Simulation summary

orthorhombic CoPSc₂ (space group Amm2)
functional: r2SCAN
formation energy from the elements: -0.96 eV/atom

tetragonal Au₄Ba₅Mg₄ (space group I4/m)
functional: r2SCAN
electron occupation of the 5p subshell per barium atom: 6.0
normalized first moment of the occupied Ba 5p projected density of states about EF: -14.33 eV
electron occupation of the 5d subshell per gold atom: 9.8
normalized first moment of the occupied Au 5d projected density of states about EF: -4.65 eV

cubic lanthanum aluminum oxide
functional: HSE06+BSE
spectral reflectance at 589 nm: 12.80 %
optical constant n at 589 nm: 2.114
experiment: LaAlO3 (R-3c): refractive index = 2 (at 1240 nm, spectroscopic ellipsometry)

triclinic Ge₅Si₁₁ (space group P1)
functional: r2SCAN
avg. Bader vol. (Ge): 22.9 Å^3
avg. Bader vol. (Si): 20.0 Å^3

tetragonal Ag₂MgS₄Si (space group I4̄2m)
functional: r²SCAN+D3(BJ)
lowest zone-centre optic mode frequency (negative when imaginary): 49.00 1/cm
average high-frequency dielectric constant: 5.314
directionally averaged long-wavelength refractive index: 2.305
extraordinary minus ordinary refractive index: 0.147

monoclinic CeO₈PbSr₄ (space group P2/m)
functional: r2SCAN
hull distance: 3 meV per atom
atomization energy per atom: 5.42 eV/atom
ρ_calc: 6.11 g/cc
ΔHf (incl. SOC): -2.785 eV/atom

rhombohedral Al₉ErNi₃ (space group R32)
functional: r2SCAN
intraband plasma frequency: 3.35 eV
Fermi-surface rms average of vF: 6.47 ×10⁵ m/s
ρλ: 29.2 ×10⁻¹⁶ Ω m²
minimum plasma frequency: 3.07 eV
largest principal plasma frequency: 3.48 eV
product of bulk resistivity and mean free path (ρ0λ) along the optimal axis: 27.3 ×10⁻¹⁶ Ω m²

monoclinic Al₃GaPSb₃ (space group Cm)
functional: PET-OMat-S (machine-learned potential)
compression modulus: 53 GPa

tetragonal BeGeOs (space group I4mm)
functional: PBEsol
calculated lowest direct band-gap energy E_dir: 1.321 eV

amorphous Ta₀.₇₂Zr₀.₂₃Nb₀.₀₅O₂.₃₈
functional: r²SCAN+rVV10
remark: a learned potential made the glass
harmonic vibrational heat capacity per unit mass at 100 K: 0.137 J g⁻¹ K⁻¹
harmonic vibrational heat capacity per unit mass at 150 K: 0.202 J g⁻¹ K⁻¹
harmonic vibrational heat capacity per unit mass at 200 K: 0.253 J g⁻¹ K⁻¹
harmonic vibrational heat capacity per unit mass at 250 K: 0.292 J g⁻¹ K⁻¹
harmonic vibrational heat capacity per unit mass at room temperature: 0.321 J g⁻¹ K⁻¹
harmonic vibrational heat capacity per unit mass at 400 K: 0.359 J g⁻¹ K⁻¹

monoclinic Ba₂Br₂CdO₂ (space group C2/m)
functional: r²SCAN+rVV10
hull distance: 0.0 meV per atom
atomization energy per atom: 4.40 eV/atom
ρ_calc: 5.40 g/cc

orthorhombic Au₂GeSe₄Sr (space group I222), free carriers (electrons)
functional: HSE06 + SOC
thermopower at room temperature for a doping level of 1e+18 cm⁻³: -415 uV/K
thermopower at room temperature for a doping level of 1e+19 cm⁻³: -227 uV/K
thermopower at room temperature for a doping level of 1e+20 cm⁻³: -82 uV/K
thermopower at room temperature for a doping level of 1e+21 cm⁻³: -44 uV/K

monoclinic MoO₄Ra (space group P2₁/c), temperature: 300
functional: r²SCAN+U
lattice thermal conductivity along the most conductive direction at room temperature (BTE, r2SCAN+U): 0.65 W/(m·K)
average lattice thermal conductivity of the isotopically pure crystal at room temperature (BTE, r2SCAN+U): 0.57 W/(m·K)
four-phonon contribution to the total scattering rate of heat-carrying phonons at room temperature (BTE, r2SCAN+U): 23.6 %
phonon mean free path at 50% cumulative lattice thermal conductivity at room temperature (BTE, r2SCAN+U): 1.8 nm
lattice thermal conductivity along the a axis at room temperature from the Boltzmann transport equation with r2SCAN+U: 0.46 W/(m·K)
b-axis lattice thermal conductivity κl at room temperature from Boltzmann transport theory at the r²SCAN+U level: 0.65 W/(m·K)

cubic Mg₃Te₄Zn (space group P4̄3m)
functional: AM05
low-frequency dielectric constant: 8.7

orthorhombic Co₂Pt (space group Cmcm)
functional: r2SCAN
electron occupation of the 3d subshell per cobalt atom: 7.7
normalized first moment of the occupied Co 3d projected density of states about EF: -2.74 eV
electron occupation of the 5d subshell per platinum atom: 9.0
normalized first moment of the occupied Pt 5d projected density of states about EF: -4.04 eV

tetragonal AlInY₂ (space group P4/mmm)
functional: r2SCAN
intraband plasma frequency: 3.50 eV
Fermi-surface rms average of vF: 5.10 ×10⁵ m/s
ρλ: 24.1 ×10⁻¹⁶ Ω m²
minimum plasma frequency: 3.27 eV
largest principal plasma frequency: 3.62 eV
product of bulk resistivity and mean free path (ρ0λ) along the optimal axis: 23.1 ×10⁻¹⁶ Ω m²

NbPt2Cu (space group P4/mmm)
functional: r2SCAN
reflectivity (450 nm): 55 %
reflectivity (550 nm): 58 %
reflectivity (633 nm): 65 %
reflectivity (650 nm): 66 %

Pnma NiGe(001) on I41/a HfGeO4(001)
functional: r²SCAN+rVV10 with HSE06 band edges
remark: this method failed a lab check: a barrier's change between two metals on one substrate
Ec − EF at the interface: 2.01 eV
EF − Ev at the interface: 4.24 eV

monoclinic La₄RhRu (space group C2/c)
functional: r2SCAN
worst-axis ρ0λ: 41.7 ×10⁻¹⁶ Ω m²

orthorhombic RhSiTi(111) surface (space group Pnma)
functional: r2SCAN
γ_surf: 2.33 J m⁻²

rhombohedral FeLi₂O₆Pu (space group R3)
functional: r²SCAN+U
effective density of states in the valence band at room temperature: 3.2e+20 per cm³
energy separation to the next valence band of the same spin: 0.00 eV
separation of the valence-band edges of the two spin channels: 0.30 eV

Ti2MnPdSb2 (space group R3m)
functional: r²SCAN + SOC
Pd orbital moment for magnetization along the c axis: 0.004 μB
local orbital moment on Pd for spin quantisation along the a axis: 0.001 μB

tetragonal GaMoO₄ (space group I4₁md)
functional: r²SCAN+U
highest spin moment in any atom-centred sphere: 0.54 μB
avg. spin splitting (VBM − 1 eV to VBM): 0.033 eV
average spin splitting in the lowest 1 eV of unoccupied states: 0.10 eV
altermagnetic stabilisation energy, min E_other − min EAM: 2.0 meV per magnetic atom

tetragonal Ba₁₂PbS₂₈Zn₁₂Zr (space group I4/m)
functional: HSEsol
calculated band gap: 1.64 eV

cubic GeTi₃ (space group Pm3̄n), at the lattice parameters of Ti₃Sn
functional: PBEsol
near-Fermi-level density of states (DOS, window half-width ≈ 0.2 eV): 1.673 states/eV per atom
largest atomic spin magnetic moment: 0.000 μB

orthorhombic Cl₄Cu₂KLi(001) surface (space group I222), d_slab = 16.0 Å
functional: HISS
surface electron affinity χ: 2.28 eV

orthorhombic Co₃Ir (space group Pmmn)
functional: r2SCAN
magnetisation μ0M: 1.60 T
DOS spin polarization at EF: -56 %

orthorhombic OZr₆ (space group Pnma)
functional: r2SCAN
intraband plasma frequency: 2.39 eV
Fermi-surface rms average of vF: 2.39 ×10⁵ m/s
ρλ: 21.9 ×10⁻¹⁶ Ω m²
minimum plasma frequency: 2.04 eV
largest principal plasma frequency: 2.93 eV
product of bulk resistivity and mean free path (ρ0λ) along the optimal axis: 14.7 ×10⁻¹⁶ Ω m²

rhombohedral BaCa₂Ge₂Zn₂ (space group R3̄m)
functional: r2SCAN
main component Vzz of the EFG tensor at Ba: -3.74 ×10²¹ V/m²
η of the EFG at Ba: 0.00
magnitude of e²qQ/h at the Ba site: 21.4 MHz
highest Ba NQR frequency: 10.7 MHz
main component Vzz of the EFG tensor at Ca: 1.65 ×10²¹ V/m²
η of the EFG at Ca: 0.00

tetragonal Ga₁₆Pd₃Sc₄ (space group P4/mmm)
functional: r2SCAN
electron occupation of the 3d subshell per scandium atom: 2.0
normalized first moment of the occupied Sc 3d projected density of states about EF: -2.44 eV
electron occupation of the 4d subshell per palladium atom: 9.2
normalized first moment of the occupied Pd 4d projected density of states about EF: -4.55 eV
electron occupation of the 4s subshell per gallium atom: 1.1
normalized first moment of the occupied Ga 4s projected density of states about EF: -7.01 eV

4H-carborundum, O–S defect pair (Oᵢ–S_C)
functional: HSE06
remark: shallow levels aren't counted
lowest stable charge state: 0 e

Zr2Ta2NbCo (space group C2/m)
functional: PBEsol
spectral reflectance at 589 nm: 65.87 %
optical constant n at 589 nm: 3.273
optical extinction coefficient at a wavelength of 589 nm: 4.483
optical constant n at 193 nm: 1.318
optical extinction coefficient at a wavelength of 193 nm: 2.580